r2SCAN+rVV10 gives Al2Te5 (C2/m) (at 300 K) a frequency at 50% cumulative lattice thermal conductivity for 100 nm grains of 49 cm⁻¹ and a frequency at 90% cumulative lattice thermal conductivity for 100 nm grains of 127 cm⁻¹.
r2SCAN gives BaRh₂P₂ (I4/mmm) a Ba RMS displacement per axis at 298 K of 0.103 angstrom, a Rh RMS displacement per axis at 298 K of 0.074 angstrom and a P RMS displacement per axis at 298 K of 0.081 angstrom.
r2SCAN predicts that AcAgHg₂F₈ (I4̄m2) has a valence-band separation E_v1 − E_v2 of 0.01 eV.
HSE06 + spin-orbit coupling predicts that hole transport in orthorhombic MgGeN₂ has a peak thermoelectric power factor per relaxation time at 300 K of 8.5 ×10¹⁰ W/(m K² s), a peak thermoelectric power factor per relaxation time at 600 K of 24 ×10¹⁰ W/(m K² s) and a peak thermoelectric power factor per relaxation time at 900 K of 34 ×10¹⁰ W/(m K² s).
r2SCAN predicts that NiRhSn₂ (Pmc2₁) has an ω_p of 3.93 eV, a Fermi-surface rms average of v_F of 5.33 ×10⁵ m/s, a resistivity–mean free path product (ρλ) of 18.7 ×10⁻¹⁶ Ω m², a lowest plasma frequency ω_p of 3.08 eV, a ħω_p (max) of 4.83 eV and a product of bulk resistivity and mean free path (ρ_0λ) along the optimal axis of 13.4 ×10⁻¹⁶ Ω m².
r2SCAN predicts that U4C2N (R-3m) has an electric field gradient V_zz at C of -0.47 ×10²¹ V/m², a C-site field-gradient asymmetry parameter of 0.00, an electric field gradient V_zz at N of -0.44 ×10²¹ V/m², a N-site field-gradient asymmetry parameter of 0.00, an absolute value of the nuclear quadrupole coupling constant of nitrogen of 0.217 MHz and a frequency of the uppermost N NQR line of 0.163 MHz.
r2SCAN predicts that TlAuS₂ (P4/mbm) has a bulk modulus B_0 of 33 GPa.
HSE06 predicts that interstitial Ni in ZrO2 (Pca21) has a (+1/0) level relative to the valence band maximum of 4.30 eV, a donor ionization energy (+1/0) of 1.21 eV, a (0/-2) level relative to the valence band maximum of 4.73 eV and a (0/-2) level's depth below the conduction band minimum of 0.78 eV.
r2SCAN with HSE06 band edges predicts that a C dopant on a P site (CP) in ZnIn₂SnP₄ (I4̄2m) (at the allowed chemical potentials that minimize its formation energy) has a formation energy in the 0 charge state with the Fermi level at the valence band maximum of 3.24 eV and a formation energy in the -1 charge state with the Fermi level at the valence band maximum of 3.27 eV.
r2SCAN gives Ca₃IrAl₃Si₂ (P6̄2m) an unscreened plasma energy of the conduction electrons of 3.68 eV, a minimum principal-axis bare plasma energy ħω_p,min of 2.79 eV, an energy of the lowest plasmon mode of 14.11 eV, a solar absorptance of an opaque sample of 51 %, a visible light transmittance of a 10 nm film of 27 % and a hyperbolic window width of 0.00 eV.
r2SCAN gives CuHg₂InS₄ (Pmn2₁) a bulk modulus B_0 of 64 GPa.
r2SCAN gives a neutral Si vacancy (site 1 of 5) in Si5Ge3Sn2 (Cm) (30-atom cell) a mean outward relaxation of the nearest neighbours around the defect of -0.438 angstrom and a maximum displacement of a host atom from its unrelaxed position of 1.949 angstrom.
r2SCAN+rVV10 with HSE06 band edges gives an Er dopant on an Au site (ErAu) in K₅AuP₂ (P6₃/mmc) (at the allowed chemical potentials that minimize its formation energy) a formation energy in the +2 charge state with the Fermi level at the valence band maximum of 2.69 eV, a formation energy in the +1 charge state with the Fermi level at the valence band maximum of 2.44 eV, a formation energy in the 0 charge state with the Fermi level at the valence band maximum of 3.20 eV and a formation energy in the -1 charge state with the Fermi level at the valence band maximum of 4.81 eV.
r2SCAN+rVV10 gives CuP₄Se₄I (Cmce) an absolute value of the nuclear quadrupole coupling constant of iodine of 511 MHz and a frequency of the uppermost I NQR line of 138 MHz.
r2SCAN predicts that Cu₄TiS₄ (I4̄2m) has a ΔH_f of -0.73 eV atom⁻¹.
r2SCAN with HSE06 band edges gives interstitial O in beta-Ga2O3 (C2/m) (in the growth that favours it most) a formation energy in the +1 charge state with the Fermi level at the valence band maximum of 2.15 eV, a formation energy in the 0 charge state with the Fermi level at the valence band maximum of 3.51 eV, a formation energy in the -1 charge state with the Fermi level at the valence band maximum of 6.63 eV and a formation energy in the -2 charge state with the Fermi level at the valence band maximum of 9.79 eV.
r2SCAN+rVV10 predicts that β-GeSe₂ (P2₁/c) has an electron band mass of 0.90 m_0.
DD-r2SCANH with spin-orbit coupling gives SrHgO2 (R-3m) a lowest direct band-to-band transition energy minus band gap in DD-r2SCANH of 0.21 eV.
HSE06 gives SiGe3N4O2 (P1) (+3% biaxial strain in the (001) plane) an a of 5.204 angstrom, a cell length b of 5.587 angstrom, a lattice parameter c of 5.368 angstrom, a crystallographic density D_x of 3.997 g/cc, a mean nearest-neighbour distance of 1.736 angstrom and a minimum first-shell coordination distance d_min of N of 1.741 angstrom.
vdW-DF-C09 gives 15R-ZnS (R3m) (+1.5% uniaxial strain along [0001], other dimensions held) an electron band mass of 0.16 m_0. Experimentally, unstrained ZnS (F-43m) has an electron mass of 0.2 m_e (infrared cyclotron resonance in pulsed fields).
r2SCAN predicts that Ni₂PaRuO₈ (Cmmm) has a Curie-Weiss temperature θ_CW of -76 K.
PBEsol gives La3YSc2Se3S3 (Cm) (on the lattice of La3YLu2Se3S3) a wavenumber of the lowest-lying optical phonon at the Brillouin zone centre (negative if imaginary) of 89.15 cm⁻¹.
HSE06 predicts that MgAl₂TiO₆ (R3̄) (remark: doubtful) has a direction-averaged hole mass m_h (harmonic mean) of 1.102 m_0.
HSE06 + spin-orbit coupling gives an AlAs₀.₇₅Sb₀.₂₅/AlAs₀.₄₃₇₅Sb₀.₅₆₂₅ heterostructure, coherently strained to (001)-oriented InP a VBM of the first layer relative to the second layer of -0.230 eV, a computed band gap of the first layer of 1.500 eV and a computed band gap of the second layer of 1.480 eV.